Simulation summary

cubic Cu₄P₆N₁₂O (I4̄3m); PBEsol+DMFT; maximum long-time d-shell magnetic moment in the paramagnetic phase: 0.926 Bohr magnetons; max. instantaneous d moment: 0.970 Bohr magnetons
anglesite (PbSO₄) (Pnma); r2SCAN meta-GGA (remark: has imaginary modes; without LO-TO splitting); highest optical phonon frequency at Γ: 1210 cm^-1 [experimental value: highest zone-centre phonon 1157 cm⁻¹ (Raman)]
trigonal In₂Al₄As₃Bi₃ (P3m1); DFT (PBEsol); polycrystalline shear modulus in the Voigt-Reuss-Hill approximation: 25.10 GPa; polycrystalline Young's modulus (Hill): 64.62 GPa; elastic tensor component C11: 88.90 GPa; elastic tensor component C12: 32.56 GPa; elastic tensor component C13: 28.57 GPa; elastic tensor component C33: 98.20 GPa
tetragonal Ca₂Pd₃ZnSi₄ (P4̄m2); r2SCAN meta-GGA; average QTAIM atomic volume of Ca: 13.2 Å3; average QTAIM atomic volume of Pd: 21.9 Å3; average QTAIM atomic volume of Zn: 15.0 Å3; average QTAIM atomic volume of Si: 16.9 Å3
UPt3 (P63/mmc); r2SCAN meta-GGA; magnetization M: 0.47 μ_B/atom
Sc2CoRh (P4/mmm); r2SCAN meta-GGA; PDOS(E_F) of scandium 3d orbitals per eV per atom of Sc: 0.26; PDOS(E_F) of cobalt 3d orbitals per eV per atom of Co: 0.13; PDOS(E_F) of rhodium 4d orbitals per eV per atom of Rh: 0.19
Fe2Rh3Cu (P4/mmm); r2SCAN meta-GGA; spectral reflectance R(λ) at 450 nm: 58 %; spectral reflectance R(λ) at 550 nm: 63 %; spectral reflectance R(λ) at 633 nm: 61 %; spectral reflectance R(λ) at 650 nm: 62 %
tetragonal Y₂Ni₄IrAs₃ (P4̄m2); r2SCAN meta-GGA; principal component of the electric field gradient at the yttrium site: -2.37 ×10²¹ V/m²; Y quadrupolar asymmetry parameter η_Q: 0.59
monoclinic GaH₂P₃O₁₀·2H₂O (P2/c); HSE06 hybrid DFT; computed direct gap E_g^dir: 7.47 eV; computed E_g^SOC: 7.47 eV
monoclinic IrBiP (P2₁/c); r2SCAN meta-GGA; rms displacement u_rms of P along [100] at T = 298 K: 0.064 Å; square root of the b-axis mean-square displacement of P at 298 K: 0.062 Å; √⟨u_c²⟩ of P at 298 K: 0.062 Å
Pb2VO(PO4)2 (P21/c); r2SCAN+U; electron effective mass: 25.00 mₑ
LaMgAl4 (P6/mmm); r2SCAN meta-GGA; average formation energy E_f for a vacancy set: 1.52 eV
spinel CdFe₂O₄ (Fd3̄m); r2SCANh (remark: in its own antiferromagnetic order); magnetization M: 0.00 μ_B/atom
monoclinic AgGeO(AsO₄) (C2/c); r2SCAN shifted to the HSE06 gap; refractive index at 589 nm at 17° to the c axis: 1.97; refractive index along the b axis at 589 nm: 1.98; index of refraction at 589 nm along a principal axis tilted 41° from a: 1.99
hexagonal Mo₅WH₆ (P6̄2m); r2SCAN meta-GGA; average DOS within approximately ±0.4 eV of the Fermi level: 0.436 states/eV per atom; Γ-point frequency of the computational cell's topmost phonon branch: 1091 cm^-1; mixing energy relative to WH and MoH in the P63/mmc structure: -0.900 meV per atom
rhombohedral Sc₄MgGa₃ (R3̄m); r2SCAN meta-GGA (remark: metallic, and in good metals electrons carry most of the heat); bulk modulus divided by modulus of rigidity: 1.83; v_l: 5.44 km s⁻¹; transverse acoustic velocity: 3.06 km s⁻¹; average elastic wave velocity v_m: 3.40 km s⁻¹; Debye temperature θ_D: 377 K; lower limit of lattice thermal conductivity: 0.89 W m-1 K-1